{"formula": "RbPt3B2", "sg": "P6/mmm", "xc": "r2SCAN", "volume [A^3/atom]": 15.1}
{"formula": "Ti2AlB", "sg": "P63/mmc", "xc": "MACE-MPA-0 (machine-learned potential)", "volume [A^3/atom]": 14.6}
{"formula": "TiCl2", "sg": "Fd-3m", "xc": "r2SCAN+U+rVV10", "volume [A^3/atom]": 23.1}
{"formula": "CaTaN2", "sg": "P63/mmc", "xc": "r2SCAN", "volume [A^3/atom]": 12.0}
{"formula": "NaGaSi2O6", "sg": "P2", "case": "non-spin-polarized", "expt.": "NaGaSi2O6 (C2/c): volume = 10.44 Å³/atom (diffraction)", "xc": "r2SCAN", "volume [A^3/atom]": 14.3}
{"formula": "rock-salt PbTe", "sg": "Fm-3m", "expt.": "volume = 33.61 Å³/atom (298 K, diffraction)", "xc": "PET-OMAD-S (machine-learned potential)", "volume [A^3/atom]": 33.4}
{"formula": "V3Sn", "sg": "Cmcm", "expt.": "V3Sn (Pm-3n): volume = 15.23 Å³/atom (diffraction)", "xc": "r2SCAN", "volume [A^3/atom]": 15.7}
{"formula": "Ti2ON2", "sg": "C2/c", "xc": "HSE06", "volume [A^3/atom]": 10.2}